Calculated properties

InGaS₃ (indium gallium sulfide) (P6₁, No. 169), T/K = 300
functional: DFT-r2SCAN
κ_lat (a axis): 3.2 W/m·K
κ_lat (b axis): 3.2 W/m·K
κph ∥ c: 4.3 W/m·K

CaO₆TeZn₂ (R3, No. 146), T/K = 300
functional: DFT-r2SCAN
lattice component of thermal conductivity (κl): 2.1 W/m·K
lattice contribution to thermal conductivity in the isotopically pure limit: 2.1 W/m·K
lattice thermal conductivity at a grain size of 100 nm: 1.7 W/m·K
lattice thermal diffusivity: 0.77 mm²/s
isochoric volumetric heat capacity: 2.71 MJ/(m³ K)
heat-capacity-weighted phonon–phonon linewidth in per cent of frequency: 4.5

Zn4TeSe2S (I-42m), at 600 K
functional: DFT-r2SCAN
κ_lat (a axis): 5.5 W/m·K
κ_lat (b axis): 5.5 W/m·K
κph ∥ c: 5.7 W/m·K

CaGa₂As₂ (calcium gallium arsenide) (P6₃/mmc, No. 194), T/K = 300
functional: DFT-r2SCAN
lattice component of thermal conductivity (κl): 7.3 W/m·K
lattice contribution to thermal conductivity in the isotopically pure limit: 7.4 W/m·K
lattice thermal conductivity at a grain size of 100 nm: 4.9 W/m·K
lattice thermal diffusivity: 4.3 mm²/s
isochoric volumetric heat capacity: 1.71 MJ/(m³ K)
heat-capacity-weighted phonon–phonon linewidth in per cent of frequency: 0.93

FeSc(AsO4)2 (I-4m2), at 600 K
functional: r2SCAN+U
κ_lat (a axis): 2.1 W/m·K
κ_lat (b axis): 2.1 W/m·K
κph ∥ c: 2.3 W/m·K

CaGa₂Te₄ (calcium gallium telluride) (Cccm, No. 66), T/K = 300
functional: r2SCAN+rVV10
lattice component of thermal conductivity (κl): 1.5 W/m·K
lattice contribution to thermal conductivity in the isotopically pure limit: 1.5 W/m·K
lattice thermal conductivity at a grain size of 100 nm: 1.1 W/m·K
lattice thermal diffusivity: 1.1 mm²/s
isochoric volumetric heat capacity: 1.29 MJ/(m³ K)
heat-capacity-weighted phonon–phonon linewidth in per cent of frequency: 2.5

Cr₉O₂S₂₂Sr₆ (R3̄, No. 148), T/K = 600
functional: DFT-r2SCAN
remark: metallic, and in good metals electrons carry most of the heat; the lattice part leaves out scattering by electrons, so may be too high
κ_lat (a axis): 0.73 W/m·K
κ_lat (b axis): 0.73 W/m·K
κph ∥ c: 0.55 W/m·K

In₂SeTe₂ (Cc, No. 9), T/K = 600
functional: r2SCAN+rVV10
lattice component of thermal conductivity (κl): 0.83 W/m·K
lattice contribution to thermal conductivity in the isotopically pure limit: 0.83 W/m·K
lattice thermal conductivity at a grain size of 100 nm: 0.65 W/m·K
lattice thermal diffusivity: 0.69 mm²/s
isochoric volumetric heat capacity: 1.21 MJ/(m³ K)
heat-capacity-weighted phonon–phonon linewidth in per cent of frequency: 5.5

TmPO4 (I41/amd), at 300 K
functional: DFT-r2SCAN
κ_lat (a axis): 15 W/m·K
κ_lat (b axis): 15 W/m·K
κph ∥ c: 19 W/m·K

LaRhIrO₆ (lanthanum rhodium iridium oxide) (P3̄1c, No. 163), T/K = 300
functional: DFT-r2SCAN
lattice component of thermal conductivity (κl): 5.0 W/m·K
lattice contribution to thermal conductivity in the isotopically pure limit: 5.0 W/m·K
lattice thermal conductivity at a grain size of 100 nm: 3.9 W/m·K
lattice thermal diffusivity: 2.1 mm²/s
isochoric volumetric heat capacity: 2.37 MJ/(m³ K)
heat-capacity-weighted phonon–phonon linewidth in per cent of frequency: 1.2

Cl₃Gd₃O₆W (P6₃/m, No. 176), T/K = 600
functional: DFT-r2SCAN
lattice component of thermal conductivity (κl): 1.3 W/m·K
lattice contribution to thermal conductivity in the isotopically pure limit: 1.3 W/m·K
lattice thermal conductivity at a grain size of 100 nm: 1.2 W/m·K
lattice thermal diffusivity: 0.50 mm²/s
isochoric volumetric heat capacity: 2.66 MJ/(m³ K)
heat-capacity-weighted phonon–phonon linewidth in per cent of frequency: 6.5

ZnNiF₄ (zinc nickel fluoride) (P1̄, No. 2), T/K = 300
functional: r2SCAN+U
lattice component of thermal conductivity (κl): 2.1 W/m·K
lattice contribution to thermal conductivity in the isotopically pure limit: 2.1 W/m·K
lattice thermal conductivity at a grain size of 100 nm: 1.8 W/m·K
lattice thermal diffusivity: 0.66 mm²/s
isochoric volumetric heat capacity: 3.15 MJ/(m³ K)
heat-capacity-weighted phonon–phonon linewidth in per cent of frequency: 6.3

Ca₂ZnN₂ (calcium zinc nitride) (I4/mmm, No. 139), T/K = 300
functional: DFT-r2SCAN
lattice component of thermal conductivity (κl): 12 W/m·K
lattice contribution to thermal conductivity in the isotopically pure limit: 13 W/m·K
lattice thermal conductivity at a grain size of 100 nm: 8.1 W/m·K
lattice thermal diffusivity: 5.6 mm²/s
isochoric volumetric heat capacity: 2.16 MJ/(m³ K)
heat-capacity-weighted phonon–phonon linewidth in per cent of frequency: 1.4

zirconium molybdate (C2/m, No. 12), T/K = 300
functional: r2SCAN+rVV10
κ_lat (a axis): 2.1 W/m·K
κ_lat (b axis): 2.8 W/m·K
κph ∥ c: 1.5 W/m·K

B₂Li₃O₆Sc (P2₁/c, No. 14), T/K = 600
functional: DFT-r2SCAN
κ_lat (a axis): 3.3 W/m·K
κ_lat (b axis): 2.6 W/m·K
κph ∥ c: 3.0 W/m·K

MnSc₂S₄ (manganese scandium sulfide) (C2/m, No. 12), T/K = 300
functional: DFT-r2SCAN
κ_lat (a axis): 2.5 W/m·K
κ_lat (b axis): 4.6 W/m·K
κph ∥ c: 3.3 W/m·K

MgGaAlSe₄ (magnesium gallium aluminum selenide) (I4̄, No. 82), T/K = 300
functional: r2SCAN+rVV10
κ_lat (a axis): 6.7 W/m·K
κ_lat (b axis): 6.7 W/m·K
κph ∥ c: 9.3 W/m·K

scandium(III) telluride (Fddd, No. 70), T/K = 600
functional: r2SCAN+rVV10
lattice component of thermal conductivity (κl): 1.8 W/m·K
lattice contribution to thermal conductivity in the isotopically pure limit: 1.8 W/m·K
lattice thermal conductivity at a grain size of 100 nm: 1.2 W/m·K
lattice thermal diffusivity: 1.3 mm²/s
isochoric volumetric heat capacity: 1.38 MJ/(m³ K)
heat-capacity-weighted phonon–phonon linewidth in per cent of frequency: 3.7

Th₃Bi₄ intermetallic (I4̄3d, No. 220), T/K = 300
functional: r2SCAN+rVV10
lattice component of thermal conductivity (κl): 2.4 W/m·K
lattice contribution to thermal conductivity in the isotopically pure limit: 2.4 W/m·K
lattice thermal conductivity at a grain size of 100 nm: 1.8 W/m·K
lattice thermal diffusivity: 1.9 mm²/s
isochoric volumetric heat capacity: 1.28 MJ/(m³ K)
heat-capacity-weighted phonon–phonon linewidth in per cent of frequency: 0.78

PtAlO₄ (platinum aluminum oxide) (I4₁md, No. 109), T/K = 600
functional: DFT-r2SCAN
lattice component of thermal conductivity (κl): 17 W/m·K
lattice contribution to thermal conductivity in the isotopically pure limit: 17 W/m·K
lattice thermal conductivity at a grain size of 100 nm: 9.8 W/m·K
lattice thermal diffusivity: 4.4 mm²/s
isochoric volumetric heat capacity: 3.77 MJ/(m³ K)
heat-capacity-weighted phonon–phonon linewidth in per cent of frequency: 1.4

AsAuSe (Cm, No. 8), T/K = 600
functional: r2SCAN+rVV10
remark: metallic, and in good metals electrons carry most of the heat; the lattice part leaves out scattering by electrons, so may be too high
κ_lat (a axis): 0.91 W/m·K
κ_lat (b axis): 9.0 W/m·K
κph ∥ c: 3.9 W/m·K

4H-germanium, T/K = 600
functional: DFT-r2SCAN
κ_lat (a axis): 22 W/m·K
κ_lat (b axis): 22 W/m·K
κph ∥ c: 18 W/m·K

Cu3AsS4 (I-42m), at 300 K
functional: DFT-r2SCAN
κ_lat (a axis): 5.4 W/m·K
κ_lat (b axis): 5.4 W/m·K
κph ∥ c: 4.8 W/m·K
experiment: Cu3AsS4 (Pmn21): thermal conductivity 3.02 W/(m K) (300 K); Cu3AsS4 (phase not stated): thermal conductivity 3.02 W/(m K) (300 K)

AgMgCrF₆ (silver magnesium chromium fluoride) (P3̄1c, No. 163), T/K = 300
functional: r2SCAN+U
lattice component of thermal conductivity (κl): 2.2 W/m·K
lattice contribution to thermal conductivity in the isotopically pure limit: 2.2 W/m·K
lattice thermal conductivity at a grain size of 100 nm: 1.9 W/m·K
lattice thermal diffusivity: 0.85 mm²/s
isochoric volumetric heat capacity: 2.54 MJ/(m³ K)
heat-capacity-weighted phonon–phonon linewidth in per cent of frequency: 2.8